AsPdSc (P6₃mc, No. 186) was studied in r²SCAN, where its DOS(EF) equals 0.029 per eV per atom.

LiC₃O₃N₃H₃Cl (R3m, No. 160) was studied in r2SCAN+rVV10, where its band gap pressure coefficient equals -12.7 meV/GPa, its calculated band-gap deformation potential dE_g/d ln V equals 0.32 eV, its calculated direct-gap volume deformation potential aV equals 0.20 eV and its modulus of hydrostatic compression equals 24.9 GPa.

As measured, AlGeNa (P4/nmm) has a volume of 21.46 Å³/atom (diffraction). AlGeNa (P4/nmm, No. 129) was studied in r2SCAN+rVV10, where its V/N equals 20.9 Å³/atom.

C₉H₁₀ClCuNO₃P (P1̄, No. 2) was studied in r2SCAN+rVV10, where its energy spacing of the two uppermost valence bands equals 0.02 eV.